| compound | symmetry | system | functional | remark | result | experiment |
|---|---|---|---|---|---|---|
| ZrCuRbS₃ | Cmcm, No. 63 | - | PBE0 | - | theoretical energy band gap 2.23 eV | band gap 1.44 eV (diffuse reflectance) |
| amorphous Ag–Te–Se (25 at.% Ag, 66 at.% Te and 9 at.% Se) | - | - | r²SCAN+rVV10 | a learned potential made the glass; this method failed its lab check; its conductivities tend to be low | vibrational thermal conductivity at 600 K in the Allen–Feldman model 0.187 W m-1 K-1 | - |
| Sc₈PTe₄S₃ | R3̄m, No. 166 | - | DFT-r2SCAN | - | DOS at E_F with SOC 0.36 per eV per atom | - |
| Ga₄CdSb₄S | R3m, No. 160 | - | r²SCAN+rVV10 shifted to the HSE06 gap | - | theoretical absorption onset energy minus bandgap 0.19 eV; threshold energy for direct absorption of 10 per micrometer 2.07 eV; α at 589 nm (direct transitions only) 12 per μm; photovoltaic efficiency limit of a 0.5 μm film from direct optical transitions 21.5 % | - |
| FeNb₃Ta₄ | P4/mmm, No. 123 | - | DFT-r2SCAN | - | n(Ta 5d) per atom summed over filled states 4.0; DOS-weighted average of E − E_F over occupied Ta 5d states -1.88 eV; n(Nb 4d) per atom summed over filled states 4.3; DOS-weighted average of E − E_F over occupied Nb 4d states -1.78 eV; n(Fe 3d) per atom summed over filled states 6.8; DOS-weighted average of E − E_F over occupied Fe 3d states -2.09 eV | - |
| MgCrO4 | Cmcm | P on Cr's site | r²SCAN with HSE06 band edges | further charges may be stable | unpaired electron count at charge 0 1; unpaired electron count at charge -1 0.00 | - |
| Ni₄V₃As₄ | Pm, No. 6 | - | DFT-r2SCAN | - | modulus of rigidity 72 GPa; Young's modulus 184 GPa | - |
| spinel Cr₂CdO₄ | Fd3̄m, No. 227 | - | r²SCAN+U and HSE06 | - | optical permittivity ε_opt 4.48; lattice contribution to the static dielectric constant 5.42; optical refractive index 2.12; birefringence 0.000; sub-bandgap reflectance 0.128; electronic contribution to the polarizability 10.3 Å³ per formula unit | electronic permittivity 4.6 (cubic spinel, single crystal, infrared reflectivity fit) |
| SnGe₇SeTe₇ | P1, No. 1 | neutral Se antisite on the Ge site (site 7 of 7), relative to the pure elements, supercell of 32 atoms | DFT-HSE06 | doubtful: it includes the strain energy of another functional's geometry | defect formation enthalpy ΔH_f 1.21 eV | - |
| ScFeO₃ | P6₃/mmc, No. 194 | - | r²SCAN + spin-orbit coupling | - | MCA constant 0.97 MJ/m³; anisotropy energy E_ani 0.34 meV per magnetic atom | - |
| Ta₂Mg₂O₇ | C2/m, No. 12 | - | DD-r²SCANH | - | theoretical energy band gap 6.83 eV | - |
| CuZn₃Hg₂Mg₂S₈ | Pm, No. 6 | - | DFT-r2SCAN | - | density of states within about 0.4 eV of the Fermi energy 0.300 states/eV per atom | - |
| Ba2Fe2As4O11 | I4/mcm | - | r²SCAN+U shifted to the HSE06 gap | - | long-wavelength refractive index 1.94; optical permittivity ε_opt 3.76; refractive index at 589 nm 2.00; long-wavelength refractive-index anisotropy 0.014; optical birefringence at 589 nm 0.016; Abbe number 22 | - |
| ZrMgN₂ | I4₁/amd, No. 141 | - | an independent-particle absorption spectrum (r²SCAN, shifted to HSE06's gap) | - | maximum theoretical power conversion efficiency (PCE) of a solar absorber layer 50 nm thick 2.3 %; theoretical absorption onset offset E_onset − E_g 1.03 eV | - |
| Y₃O₂F₅ | Pnma, No. 62 | - | r²SCAN shifted to the HSE06 gap | - | long-wavelength refractive index 1.68; optical permittivity ε_opt 2.84; refractive index at 589 nm 1.70; long-wavelength refractive-index anisotropy 0.029; optical birefringence at 589 nm 0.030; Abbe number 68 | - |
| CdSiAsP | I2₁2₁2₁, No. 24 | - | DFT-r2SCAN | - | 44 component of the elastic stiffness tensor in Voigt notation 52.8 GPa; 55 component of the elastic stiffness tensor in Voigt notation 51.7 GPa; 66 component of the elastic stiffness tensor in Voigt notation 48.4 GPa | - |
| C10H4O4Pb | P-1 | (100) surface, ending in PbO (out of PbCO3) over half a plane of H, C, O, CO2 (out of PbCO3) and 2 C | r²SCAN+rVV10 | - | theoretical surface electronic gap 3.08 eV | - |
| AlLiH₄ | Pnma, No. 62 | - | DFT-r2SCAN | - | theoretical energy band gap 5.22 eV | - |
| In₃Sr | P6₃/mmc, No. 194 | (303̄1) facet | DFT-PBEsol | - | specific surface energy 0.65 J/m2 | - |
| Bi₂YO₄I | P4/mmm, No. 123 | - | DFT-r2SCAN | without LO-TO splitting | maximum zone-center phonon frequency (no LO-TO splitting) 534 1/cm | - |
| ThSe₃ | P2₁/m, No. 11 | at 300 kelvin | r²SCAN+rVV10 | - | upper cut-off frequency enclosing 50% of the integrated spectral thermal conductivity κ(ω) 33 1/cm; upper cut-off frequency enclosing 90% of the integrated spectral thermal conductivity κ(ω) 86 1/cm | - |
| Pb2MgSnTe4 | R3m | +2% biaxial strain in the (11-20) plane, other dimensions held | DFT-HSE06 | without LO-TO splitting | maximum zone-center phonon frequency (no LO-TO splitting) 194 1/cm | - |
| SnSr₆O₈ | Fm3̄m, No. 225 | O vacancy, 24e site (0.21, 0, 0) | r²SCAN with HSE06 band edges | further charges may be stable | ZPL for capture of a valence-band hole (initial charge state +1) 2.48 eV; relaxation energy for hole capture in charge state +1 0.96 eV; ⟨ħω⟩ (h⁺ capture, initial q = +1) 43 meV; lower bound on the HR factor for hole capture at charge +1 22.6; classical activation energy for non-radiative capture of a hole by the defect with charge +1 0.60 eV; emission maximum assuming radiative hole capture by a center of charge +1 1.52 eV | - |
| Hf4Ir2Cu3 | P-3m1 | - | DFT-r2SCAN | - | CIELAB lightness 78; CIE a* 2; CIE b* 7; chroma C* 7 | - |